We ran DFT (r2SCAN) on NiB8 (P-1) (remark: the magnetic order is undecided) and found that its net magnetization is 0.01 μB per atom.
When yttrium at the carbon position (YC) in 4H-silicon carbide (2a site, fractional coordinates 0, 0, 0.19, growth limit where the defect forms most readily) is calculated with r2SCAN with HSE06 band edges (remark: further charges may be stable), the formation energy at the VBM for charge state +3 is 6.08 eV, the formation energy at the VBM for charge state +2 is 7.36 eV, the formation energy at the VBM for charge state +1 is 9.45 eV, the formation energy at the VBM for charge state 0 is 12.09 eV and the formation energy at the VBM for charge state -1 is 14.70 eV.
When Ag₂Ba₂O₂Se₂Zn (I4/mmm, No. 139) is calculated with DFT (r2SCAN), the splitting of the top two valence bands is 0.00 eV.
We ran DFT (r2SCAN) on Ba5Ga3Al2Sn (P-6m2) and found that its G-modulus is 20.4 GPa, its Young's modulus (Y) is 49.8 GPa, its ν is 0.22, its mass density is 4.94 g/cm³, its bulk modulus B is 30.1 GPa and its Ranganathan–Ostoja-Starzewski anisotropy index is 0.11.
We ran DFT (r2SCAN) on Ba₃Rh₄Sn₄ (I4̄3m, No. 217) and found that its K0 is 76 GPa.
We ran DFT (r2SCAN) on KGa3 (I-4m2) and found that its effective e33 along the optimum direction is 0.09 C/m2, its highest longitudinal piezoelectric charge constant d is 1.7 pC/N, its maximum shear piezoelectric coefficient d is 4.4 pC/N, its unsigned hydrostatic piezo coefficient dh is 0.0 pC/N, its largest longitudinal open-circuit electric field per unit uniaxial stress is 6.4 mV m/N and its maximum k_t² is 0.0 %.
When F₆NpSn (Fm3̄m, No. 225) is calculated with r2SCAN+U, the energy above hull (E_hull) is 133 meV/atom and the mass density is 4.12 g/cm³.
We ran DFT (r2SCAN) on MgNi₃Sn₄Sr₂ (P4̄m2, No. 115) and found that its N(EF) with SOC is 0.51 per eV per atom.
We ran hybrid DFT (HSE06) on RbCaH3 (Pm-3m) and found that its wavenumber of the lowest-lying optical phonon at the Brillouin zone centre (negative if imaginary) is 100.9 1/cm.
We ran HSE06+D3(BJ) on Se₆Ti₂Zr (R3̄, No. 148) (under biaxial strain of +4.5% in the (0001) plane) and found that its calculated minimum direct energy gap is 0.517 eV, its energy relative to the unstrained structure is 38.64 meV/atom and its mean in-plane stress σ∥ (positive = tensile) is 5.989 GPa.
When COTe (R3m, No. 160) (at 2 GPa) is calculated with DFT (r2SCAN), the me* is 0.87 m_0.
When NaCaTaS4 (P21/m) is calculated with r2SCAN+rVV10, the splitting of the top two valence bands is 0.12 eV.
We ran hybrid DFT (HSE06) on LiN₂Ta (I4̄2d, No. 122) and found that its calculated Eg is 3.02 eV.
When amorphous Si57Mg43 oxynitride with 27% N is calculated with r2SCAN+rVV10 (remark: a learned potential made the glass), the ρ is 2.874 g/cm³, the Young's modulus (Y) is 128.678 GPa, the mean coordination of the cations is 4.363, the mean nearest-neighbour bond distance is 1.863 angstrom and the energy of formation from the elements is -2.447 eV/atom.
When a tellurium vacancy defect (VTe) in zinc-blende magnesium telluride is calculated with r2SCAN+rVV10 with HSE06 band edges (remark: further charges may be stable), the charge-state transition level (2+/0) referenced to the VBM is 1.61 eV, the charge-state transition level (2+/0) under the CBM is 1.72 eV, the charge-state transition level (0/-) referenced to the VBM is 2.86 eV and the charge-state transition level (0/-) under the CBM is 0.47 eV.
When KAg2OsCl8 (P-1) is calculated with r2SCAN+rVV10, the calculated Eg is 0.11 eV.
When AgAs₂Bi₃Te₂ (P4̄m2, No. 115) is calculated with optPBE-vdW, the ΔEf is 0.10 eV/atom.
When the (10-10) surface of Fe2ScF9 (P-3m1) (ending in half a plane of F over FeF, 2 F and ScF, from the bulk band edges) is calculated with hybrid DFT (HSE06), the surface ionization potential (IP) is 11.79 eV.
We ran DFT (r2SCAN) on F₉GaSc₂ (P3̄m1, No. 164) and found that its G-modulus is 48.4 GPa, its Young's modulus (Y) is 126 GPa, its ν is 0.30, its mass density is 2.99 g/cm³, its bulk modulus B is 107 GPa and its Ranganathan–Ostoja-Starzewski anisotropy index is 4.2.
When an indium-on-aluminum antisite (InAl) in Al₄InSb₅ (Imm2, No. 44) (4d (0, 0.2, 0.0), growth limit minimizing the defect's ΔHf) is calculated with r2SCAN+rVV10 with HSE06 band edges, the formation energy at the VBM for charge state 0 is 0.00 eV.
We ran hybrid DFT (HSE06) on the selenium self-interstitial (Seᵢ) in 1T-tin diselenide (P3̄m1, No. 164) and found that its charge-state transition level (2+/0) referenced to the VBM is 0.68 eV and its charge-state transition level (2+/0) under the CBM is 0.62 eV.
When Cs₂Sb (Pnma, No. 62) is calculated with revPBE+D3, the average volume per atom is 48.2 Å³ per atom. When it is measured, the volume is 46.27 Å³/atom (diffraction).
When the (123̄2) surface of InN₃OSn₂ (R3̄m, No. 166) is calculated with DFT (r2SCAN) (remark: may be polar), the surface energy γ is 1.54 J m-2.
When W2Pd9Cu (P4/mmm) is calculated with DFT (r2SCAN), the ΔEf is -0.01 eV/atom.
We ran DFT (r2SCAN) on Pd2SnSb (Pbcm) and found that its electric field gradient Vzz at Sn is 4.51 ×10²¹ V/m², its EFG asymmetry parameter η at the Sn site is 0.35, its electric field gradient Vzz at Sb is 3.50 ×10²¹ V/m², its EFG asymmetry parameter η at the Sb site is 0.46, its absolute value of eQV_zz/h at the antimony nucleus is 45.9 MHz and its max. NQR freq. (Sb) is 13.3 MHz.
We ran hybrid DFT (HSE06) on Ho on Cd's site in Cd4ZnS5 (R3m) (site 3a at 0 0 0) (remark: 4f levels left out) and found that its charge-state transition level (+/0) referenced to the VBM is 2.17 eV and its charge-state transition level (+/0) under the CBM is 0.03 eV.
When Mg4CuPdGe2 (P-6m2) (+2% uniaxial strain along [1-100]) is calculated with DFT (r2SCAN), the average volume per atom is 17.7 Å³ per atom.
We ran DFT (r2SCAN) on Ga₃La₂Pt₄Zr (P4̄m2, No. 115) and found that its shortest Pt–Ga bond length is 2.52 angstrom, its shortest Zr–Pt bond length is 2.69 angstrom and its shortest La–Ga bond length is 3.28 angstrom.
We ran DFT (r2SCAN) on double perovskite barium indium niobate (remark: without LO-TO splitting) and found that its highest Γ-point phonon frequency is 797 1/cm.
We ran HSE06 + SOC on electrons in ZrGeF6 (P2/c) and found that its S at carrier concentration 1e+18 cm⁻³ and T = 300 K is -699 μV/K, its S at carrier concentration 1e+19 cm⁻³ and T = 300 K is -501 μV/K, its S at carrier concentration 1e+20 cm⁻³ and T = 300 K is -306 μV/K and its S at carrier concentration 1e+21 cm⁻³ and T = 300 K is -128 μV/K.
When Co₃Ga₄Pt (R3, No. 146) (AFM, alternating (0001) planes) is calculated with DFT (r2SCAN), the mass density is 10.24 g/cm³ and the average nearest-neighbor distance is 2.422 angstrom.
We ran DFT (r2SCAN) on SnGa4Te7 (Pc) and found that its hole effective mass (harmonic mean over directions) is 0.460 m_0.